{"compound": "Rh2WMg", "space_group": "P4/mmm", "method": "PBEsol+DMFT", "electronic specific heat coefficient [mJ/(mol K²)]": 5.736}
{"compound": "GaRhHf2", "space_group": "P4/mmm", "method": "PBEsol+DMFT", "electronic specific heat coefficient [mJ/(mol K²)]": 7.952}
{"compound": "Co12Mo2WTa", "space_group": "P-6m2", "system": "(0001)-plane biaxial strain: -2%", "method": "PBEsol+DMFT", "electronic specific heat coefficient [mJ/(mol K²)]": 74.62}
{"compound": "rhombohedral perovskite CuLaO3", "system": "+2.4% [11-20] uniaxial strain", "method": "PBEsol+DMFT", "electronic specific heat coefficient [mJ/(mol K²)]": 3.610}
{"compound": "AgNb2", "space_group": "I4/mmm", "method": "PBEsol+DMFT", "electronic specific heat coefficient [mJ/(mol K²)]": 5.328}
{"compound": "Hf6VSb2", "space_group": "P-62m", "system": "+3.6% shear strain between [1-100] and [0001]", "method": "PBEsol+DMFT", "electronic specific heat coefficient [mJ/(mol K²)]": 19.197}
{"compound": "NiPTe", "space_group": "P3m1", "method": "PBEsol+DMFT", "electronic specific heat coefficient [mJ/(mol K²)]": 2.985}
{"compound": "PdZrTiHf", "space_group": "P4mm", "method": "PBEsol+DMFT", "electronic specific heat coefficient [mJ/(mol K²)]": 8.876}
{"compound": "AlPdIrZr", "space_group": "F-43m", "system": "(1 1 0)-oriented surface, 4.5 Å thick", "method": "PBEsol+DMFT", "electronic specific heat coefficient [mJ/(mol K²)]": 7.108}
{"compound": "GaAuNi2", "space_group": "P4/mmm", "system": "(001)-plane biaxial strain: -1.2%", "method": "PBEsol+DMFT", "electronic specific heat coefficient [mJ/(mol K²)]": 4.644}
{"compound": "Ga2Ni2LaMg", "space_group": "P-3m1", "method": "PBEsol+DMFT", "electronic specific heat coefficient [mJ/(mol K²)]": 9.744}
{"compound": "GaTi2", "space_group": "Immm", "method": "PBEsol+DMFT", "electronic specific heat coefficient [mJ/(mol K²)]": 5.094}
{"compound": "CuNiTi4", "space_group": "P4/mmm", "method": "PBEsol+DMFT", "electronic specific heat coefficient [mJ/(mol K²)]": 11.832}
{"compound": "Fe5B2Si", "space_group": "I4/mcm", "system": "at 9 gigapascals", "method": "PBEsol+DMFT", "electronic specific heat coefficient [mJ/(mol K²)]": 58.504}
{"compound": "Ti2Ru", "space_group": "Cmcm", "system": "(010) surface, 6.6 Å film", "method": "PBEsol+DMFT", "electronic specific heat coefficient [mJ/(mol K²)]": 12.543}
{"compound": "Cu3Rh", "space_group": "Pmmm", "method": "PBEsol+DMFT", "electronic specific heat coefficient [mJ/(mol K²)]": 10.888}
{"compound": "FeV3Hf2", "space_group": "R-3m", "method": "PBEsol+DMFT", "electronic specific heat coefficient [mJ/(mol K²)]": 16.224}
{"compound": "Ni5Cr", "space_group": "P4/mmm", "method": "PBEsol+DMFT", "electronic specific heat coefficient [mJ/(mol K²)]": 56.832}
{"compound": "CuFeP", "space_group": "P4/nmm", "method": "PBEsol+DMFT", "electronic specific heat coefficient [mJ/(mol K²)]": 4.686}
{"compound": "Bi2NiFeZr4", "space_group": "Pm", "method": "PBEsol+DMFT", "electronic specific heat coefficient [mJ/(mol K²)]": 17.712}
{"compound": "VB4", "space_group": "Immm", "method": "PBEsol+DMFT", "electronic specific heat coefficient [mJ/(mol K²)]": 4.560}
{"compound": "In2RhY", "space_group": "Cmcm", "system": "(100)-plane biaxial strain: -0.8%", "method": "PBEsol+DMFT", "electronic specific heat coefficient [mJ/(mol K²)]": 6.612}
{"compound": "CuCN2", "space_group": "Cmcm", "system": "sheet, thickness 1 layer", "method": "PBEsol+DMFT", "electronic specific heat coefficient [mJ/(mol K²)]": 3.528}
{"compound": "RhY2Si2", "space_group": "P4/mbm", "method": "PBEsol+DMFT", "electronic specific heat coefficient [mJ/(mol K²)]": 6.115}
{"compound": "PdAu5Ag4", "space_group": "P2/m", "method": "PBEsol+DMFT", "electronic specific heat coefficient [mJ/(mol K²)]": 7.40}
{"compound": "AlAu2Ti", "space_group": "P4/mmm", "method": "PBEsol+DMFT", "electronic specific heat coefficient [mJ/(mol K²)]": 12.240}
{"compound": "CrB2", "space_group": "R-3m", "system": "(11-20)-oriented surface, 7.2 Å thick", "method": "PBEsol+DMFT", "electronic specific heat coefficient [mJ/(mol K²)]": 7.707}
{"compound": "MgRuCo2C", "space_group": "P4/mmm", "system": "-1.5% biaxial strain in the (001) plane", "method": "PBEsol+DMFT", "electronic specific heat coefficient [mJ/(mol K²)]": 22.150}
{"compound": "RuIrNiAl3", "space_group": "P3m1", "method": "PBEsol+DMFT", "electronic specific heat coefficient [mJ/(mol K²)]": 8.178}
{"compound": "Ni3In", "space_group": "P63/mmc", "method": "PBEsol+DMFT", "electronic specific heat coefficient [mJ/(mol K²)]": 25.356, "measured": "Sommerfeld coefficient 51.6 mJ/(mol K²) (with the phonons' share taken from Ni₃Sn, at a low temperature, from the heat capacity, on a sintered polycrystal)"}
{"compound": "AlV3N2", "space_group": "P63/mmc", "method": "PBEsol+DMFT", "electronic specific heat coefficient [mJ/(mol K²)]": 20.202}
{"compound": "Ca2HfTiSb4", "space_group": "P2/m", "method": "PBEsol+DMFT", "electronic specific heat coefficient [mJ/(mol K²)]": 5.544}